Dy₂Mo₃O₁₂ [P4̄2₁m]
functional: r²SCANh
crystal density: 4.71 g/cm3
ΔE vs. competing phases: 8 meV per atom

C₇H₆N₄O₄ [P1̄]
functional: r²SCAN+rVV10
volume per atom: 9.4 Å³ per atom
lab value: volume = 10.07 Å³/atom (100 K, diffraction)

Nb3B4 [Immm]
functional: r²SCAN
average linear thermal expansion coefficient at 100 K: 1.7 ×10⁻⁶ K⁻¹
average linear thermal expansion coefficient at 200 K: 3.9 ×10⁻⁶ K⁻¹
average linear thermal expansion coefficient at 300 K: 5.3 ×10⁻⁶ K⁻¹
average linear thermal expansion coefficient at 400 K: 6.1 ×10⁻⁶ K⁻¹
average linear thermal expansion coefficient at 500 K: 6.5 ×10⁻⁶ K⁻¹
average linear thermal expansion coefficient at 700 K: 7.0 ×10⁻⁶ K⁻¹
lab value: linear thermal expansion coefficient = 9.9 10⁻⁶/K (300 to 1300 K)

Na₂Sr(SO₄)₂ [R3̄m]
functional: r²SCAN
B0: 54 GPa

La₅Co₂Ag₂ [Cmce]
functional: r²SCAN
net magnetization: 0.00 μB/atom

KHfS₂F [P2₁/m], Pm substitutional on K (PmK), in the growth environment that most promotes this defect
functional: r²SCAN with HSE06 band edges
remark: further charges may be stable
formation energy with the Fermi level at midgap: -0.31 eV

Fm3̄m Au(100)/P4/nmm NdSF(001)
functional: r²SCAN+rVV10
remark: this method failed a lab check: work of separation
interfacial work of separation: 0.95 J m-2

HfZr₇C₄P [R3m]
functional: MACE-MPA-0 (machine-learned potential)
lowest ω_opt(Γ) (< 0 if imaginary): 104.1 1/cm

CaBiS₂Cl [C2/m]
functional: r²SCAN shifted to the HSE06 gap+SOC
calculated optical absorption onset relative to Eg: 0.33 eV
direct optical absorption onset E_onset at 10 μm⁻¹: 2.84 eV
direct contribution to the absorption coefficient at 589 nm: 0.00 per μm
theoretical maximum power conversion efficiency of a 0.5 μm thick solar cell from direct absorption: 9.5 %

ordered Hf₁.₅Zr₀.₅Au [P4mm]
functional: r²SCAN
N(EF) including spin-orbit coupling: 0.33 per eV per atom

Ti₂VPd [Fm3̄m]
functional: r²SCAN
net magnetization: 0.30 μB/atom

PuAu₂Zn [R3̄m]
functional: r²SCAN
formation energy from the elements: -0.45 eV per atom